Computed values

trigonal GaAlBAs3 in No. 156, +1% biaxial strain in the (11-20) plane by PBEsol => a-axis lattice constant 3.818 Å, c lattice constant 9.571 Å, density ρ 4.602 g cm⁻³, average distance from each atom to its closest neighbor 2.272 Å, d_min(Al–first shell) 2.397 Å, distance from Al to its farthest first-shell neighbor 2.461 Å
Li3OCl in Pm-3m by r2SCAN => total magnetic moment per atom 0.00 μ_B/atom
Ga3In2Sb5 in R3m by vdW-DF2 (remark: doubtful) => D(E) averaged from about 0.2 eV below to about 0.2 eV above E_F 0.082 states/eV per atom
tetragonal Li4GeO4 (lithium orthogermanate) in No. 114 by r2SCAN => formation energy from the elements -2.07 eV/atom
orthorhombic U3B2N3 in No. 65 by r2SCAN => density ρ 12.64 g cm⁻³, energy above the lowest-energy combination of other phases 22 meV/atom, cohesive energy 6.67 eV/atom, density of states at the Fermi level 0.56 per eV per atom
monoclinic RbAuI3 in No. 12 by r²SCAN+rVV10 => mean atomic volume 39.7 Å³ per atom; vs measured: volume = 40.85 Å³/atom (295 K, diffraction)
CeCo2Ni in R-3m by r2SCAN => total magnetic moment per atom 0.00 μ_B/atom
anatase titanium dioxide in No. 141 by r²SCAN+rVV10 => density ρ 3.91 g cm⁻³, energy above the lowest-energy combination of other phases 7 meV/atom, cohesive energy 6.91 eV/atom; vs measured: density = 3.9 g/cm³ (anatase), cohesive energy = 6.5625 eV per atom (anatase, 0 K)
hexagonal Pt3CdIn2 in No. 191 by r2SCAN => r2SCAN square-wire resistivity ρ (w = 8 nm, T = 300 K) 11.0 micro-ohm cm
cubic ordered Ca0.25Ba0.75 in No. 221 by PBEsol => density ρ 3.461 g cm⁻³, average distance from each atom to its closest neighbor 4.249 Å, a-axis lattice constant 6.008 Å, avg. NN distance at the Ba site (12 neighbors) 4.249 Å
orthorhombic Cs3TaS4 in No. 36 by r²SCAN+rVV10 => mean atomic volume 36.0 Å³ per atom; vs measured: Cs3TaS4 (Pnma): volume = 35.46 Å³/atom (153 K, diffraction)
tetragonal Ti4CoNi in No. 123 by r2SCAN => bulk modulus 146 GPa
KBaCo2O5 in Cm by r²SCAN+U => total magnetic moment per atom 0.00 μ_B/atom
nickeline (nickel arsenide) in No. 194 by PBEsol => a-axis lattice constant 3.600 Å, c lattice constant 4.940 Å, density ρ 8.003 g cm⁻³, average distance from each atom to its closest neighbor 2.418 Å, d_min(Ni–first shell) 2.418 Å, distance from Ni to its farthest first-shell neighbor 2.470 Å; vs measured: a = 3.619, c = 5.035 Å (NiAs type), density = 7.57 g/cm³ (niccolite, 273 K)
cubic boron nitride, +1% biaxial strain in the (001) plane by HSE06@PBE => calculated band gap E_g 5.59 eV; vs measured: unstrained BN (cubic, F-43m): band gap = 6.1 eV (single crystal, indirect, absorption onset, reflectance and transmittance)
hexagonal La3NbSn5 in No. 193 by r2SCAN => density ρ 7.30 g cm⁻³, energy above the lowest-energy combination of other phases 70 meV/atom, cohesive energy 4.50 eV/atom, density of states at the Fermi level 0.77 per eV per atom